DFT results

Formula  Space group  Functional  Result  experiment
SrMnGe  #129  r2SCAN+rVV10  average volume per atom 23.7 Å3/atom  volume = 24.26 Å³/atom (diffraction)
La$_{5}$CoRh  #11  DFT-r2SCAN  average volume per atom 31.8 Å3/atom  -
Cs$_{2}$Pb$_{2}$Si$_{2}$O$_{7}$  #164  DFT-r2SCAN  m$_{e}$* (DOS) 1.1 m_e; effective density of states in the conduction band at 300 K 2.9e+19 cm⁻³; energy of the next conduction band above the lowest one 1.70 eV; m$_{h}$* 5.9 m_e; hole DOS effective mass 16 m_e; effective density of states for holes at T = 300 K 1.6e+21 cm⁻³  -
Al3ScO6  R-3  G0W0+BSE  binding energy of the lowest zero-momentum exciton 0.969 eV; lowest dipole-allowed exciton energy 6.384 eV; refractive index at 589 nm including excitonic effects 1.825  -